Q: What does r2SCAN give for Li2SnO3 (space group C2/c)?
A: The bulk modulus is 112 GPa.

Task: estimate the r2SCAN result for Cu2AuPSe4 (space group Pmn21).
Answer: volume 21.6 Å³ per atom

Task: estimate the PBE+D3(BJ) result for an atomically thin sheet of MoSe$_4$W (space group Pmma, #51) (2 monolayers).
Answer: energy of cleavage 0.59 J m⁻²

Task: estimate the PET-OMAD-S (machine-learned potential) result for breithauptite (nickel antimonide).
Answer: arithmetic mean of the Voigt and Reuss shear moduli 53.09 GPa, isotropic Young's modulus in the Voigt–Reuss–Hill (VRH) scheme 137.8 GPa, second-order elastic constant C$_{11}$ 174.6 GPa, second-order elastic constant C$_{12}$ 74.92 GPa, second-order elastic constant C$_{13}$ 87.91 GPa and second-order elastic constant C$_{33}$ 173.8 GPa

Task: estimate the r2SCAN+rVV10 result for Ba$_2$BiSb$_2$ (space group Immm, #71).
Answer: Bi EFG V$_{zz}$ -126.97 10²¹ V/m², bismuth quadrupole asymmetry parameter 0.30 and ν$_{NQR}$ of the highest-frequency ²⁰⁹Bi line 214.4 MHz

Q: What does HSE06 give for Bi$_2$O$_5$Ti (space group I4mm, #107)?
A: The calculated electronic band gap is 3.00 eV.

Task: estimate the PET-OMat-S (machine-learned potential) result for NiPd (space group I41/amd).
Answer: formation energy 0.03 eV/atom

Task: estimate the HSE06 result for B$_6$CuS$_2$Si (space group P$\bar{1}$, #2).
Answer: calculated lowest direct bandgap 1.80 eV

Q: What does PBEsol+D3 give for Ca2ZnAs2 (space group I4/mmm)?
A: The lowest zone-center optical phonon frequency (negative if imaginary) is 20.63 cm^-1.

Task: estimate the r2SCAN result for AlH$_6$KLi$_2$ (space group I4/mmm, #139).
Answer: magnetic moment 0.00 Bohr magnetons per atom

Task: estimate the PBEsol result for delta-CuTi (space group P4/mmm, #123).
Answer: lowest zone-center optical phonon frequency (negative if imaginary) 202.6 cm^-1

Task: estimate the HSE06 result for rock-salt sodium bromide ((110) biaxial strain, ε$_∥$ = -1.5%, ε$_⊥$ = 0).
Answer: calculated minimum vertical band gap 5.337 eV
Experiment gives unstrained NaBr (NaCl structure, Fm-3m) a band gap of 7.5 eV (approximate value).

Q: What does PBEsol give for Cd$_3$Se$_4$Zn (space group P2$_1$, #4) (+1% uniaxial strain parallel to [001])?
A: The m$_h$* (harmonic average over directions) is 0.184 m_e, the ΔE vs. the undeformed cell is 0.321 meV atom⁻¹ and the applied uniaxial stress (σ > 0 for tension) is 0.481 GPa.

Task: estimate the r2SCAN result for MnNiS$_2$ (space group Pmc2$_1$, #26).
Answer: density ρ 3.90 g/cm^3, cohesion energy 4.18 eV/atom and Fermi-level density of states 0.299 per eV per atom

Q: What does r2SCAN give for HgSiF$_6$ (mercury(II) hexafluorosilicate) (space group R$\bar{3}$, #148)?
A: The magnetic moment is 0.00 Bohr magnetons per atom.

Task: estimate the PBE result for Sr$_2$Si (distrontium silicide) (space group P$\bar{6}$2m, #189).
Answer: formation energy -0.33 eV/atom
Measurements on Sr2Si (Pnma) find a formation enthalpy of -119.1 kJ/mol (powder, 298 K, Knudsen effusion mass spectrometry and weight loss).